First-principles data

r2SCAN+rVV10 run on MnSe (P-3m1) finished: density = 4.59 g/cm³, cohesive energy = 3.95 eV/atom [experiment: MnSe (cubic, Fm-3m): density = 5.45 g/cm³ (298 K); MnSe (α, Fm-3m): cohesive energy = 697.9 kJ/mol (0 K, mass spectrometry)]
DFT-r2SCAN run on Ti2CuAl (I4/mmm) finished: lattice constant a = 3.906 Å, lattice constant c = 7.861 Å, density = 5.157 g/cm³, mean distance to the nearest neighbour = 2.762 Å
DFT-r2SCAN run on (0001) Zr5Al4 surface (P63/mcm) finished: surface energy = 1.93 J/m2
DFT-r2SCAN run on LiV4O5 (C2/m) finished: formation energy = -2.38 eV/atom
HSE03 run on CaZnSe2 (P3m1) finished: calculated band gap = 2.19 eV
DFT-PBEsol run on Cs2AgBiCl6 double perovskite finished: mean electronic relative permittivity = 4.460, long-wavelength refractive index (mean over directions) = 2.112, birefringence (extraordinary less ordinary index) = 0.000
DFT-r2SCAN run on rock-salt TaC (Fm-3m), +1.2% uniaxial strain along [001] finished: volume = 11.2 Å³/atom [experiment: unstrained TaC (Fm-3m): volume = 11.04 Å³/atom (diffraction)]
DFT-r2SCAN run on SrIn3Ge (I4mm) finished: energy above competing phases = 78 meV/atom, cohesive energy = 2.91 eV/atom, states at Fermi level = 0.29 per eV per atom
DFT-PBEsol run on LiMgF3 (Pnma) finished: density = 2.95 g/cm³
DFT-r2SCAN run on Sc2MgAl (Cmcm) finished: density = 2.80 g/cm³, cohesive energy = 3.63 eV/atom, states at Fermi level = 0.701 per eV per atom
r2SCAN+rVV10 run on monoclinic InGaO3 (C2/m) finished: formation energy = -2.02 eV/atom
DFT-PBEsol run on ordered Sc0.5Ga0.5N (R-3m), at 8 GPa finished: change in volume = -3.335 %
DD-r2SCANH run on BeP2O6 (P6222) finished: calculated band gap = 12.38 eV
DFT-PBEsol run on α-GaN finished: static dielectric constant = 10.4 [experiment: static permittivity = 9 (300 K)]
PBE+D3(BJ) run on Ti3ReS4Se4 (P-6m2) finished: formation energy = -0.92 eV/atom
DFT-r2SCAN run on IrO2F2 (Fdd2) finished: formation energy = -1.12 eV/atom